At the GGA-PBEsol level, tetragonal Ag₃RbS₂ [P4̄m2] (at a pressure of 0.5 GPa) (remark: without LO-TO splitting) shows a highest-frequency Γ mode without LO–TO splitting of 247 cm^-1.
According to r2SCAN+rVV10, R3m BaTiO3(11-20) on Imma NiFe2O4(100) [spinel (110)] has a work per unit area to separate the interface into two free surfaces of 2.56 J/m^2, a closest atomic contact across the interface of 1.89 Å and an interface dipole of -0.93 eV.
At the r2SCAN+U level, fresnoite-type K₂V₃O₈(100) (terminated by O over K, from the bulk band edges) shows a surface ionization energy of 5.25 eV.
At the GGA-PBEsol level, trigonal Sc₂AlN₃ [P3̄m1] shows an a of 3.078 Å, a lattice parameter c of 7.485 Å, a volumetric mass density of 4.297 g cm⁻³ and a mean distance to the closest neighbouring atom of 2.155 Å.
According to HLE16, tetragonal Na₄TeO₅ [I4] has an electron effective mass of 0.97 m0.
Measurements on unstrained ScTe (P63/mmc) find a volume of 24.71 Å³/atom (293 K, diffraction). According to HISS, hexagonal ScTe [P6₃/mmc] ((101̄0) plane strained biaxially by +1.5%) has an atomic volume of 25.3 Å³ per atom.
At the r²SCAN level, Li3Ca3Nd3Mg16Zn4 [R3m] shows a volumetric mass density of 2.97 g cm⁻³, an energy above the lowest-energy combination of other phases of 55 meV/atom and an electronic density of states at the Fermi level N(EF) of 0.53 per eV per atom.
At the r2SCAN+rVV10 level, monoclinic LaNdMn₂As₂Te₂ [P2₁/m] (remark: 4f moments left out) shows a largest local moment of 4.03 μ_B, a μ0M of 0.00 T and an energetic preference for ferromagnetism over the lowest-lying alternative ordering of -367 meV per magnetic atom.
According to r2SCAN+rVV10, orthorhombic Ba₄InN [Cmcm] has an area-normalized exfoliation energy of 32.5 meV Å⁻², an E_exfoliation of 118 meV/atom, an E_exf (lower-energy stacking) of 35.4 meV Å⁻², a monolayer density of states at the Fermi level of 0.68 per eV per atom and a single-layer work function Φ of 2.31 eV.
At the r2SCAN with HSE06 band edges level, a nitrogen atom occupying an oxygen lattice site in rhombohedral InGaO₃ [R3̄] (remark: further charges may be stable) shows a (3+/2+) charge transition level above the VBM of 0.97 eV, a (3+/2+) charge transition level below the CBM of 2.45 eV, a (2+/0) charge transition level above the VBM of 1.45 eV, a (2+/0) charge transition level below the CBM of 1.97 eV, a (0/1-) charge transition level above the VBM of 2.25 eV and a (0/1-) charge transition level below the CBM of 1.16 eV.
At the RPBE level, the (100) surface of AgPd7O12 [P2/m] shows a ΔE_OH* (RPBE) of 0.96 eV, a ΔE_OOH* (RPBE) of 4.01 eV and a difference in adsorption energies ΔΔE_ads(OH − OOH) at the RPBE level of -3.05 eV.
At the r2SCAN with HSE06's shift level, Si₂₇.₇Al₁₄.₂O₂₀.₉N₃₇.₂ glass (remark: a learned potential made the glass) shows a theoretical Tauc gap of 5.031 eV and an optical constant n at 633 nm of 1.887.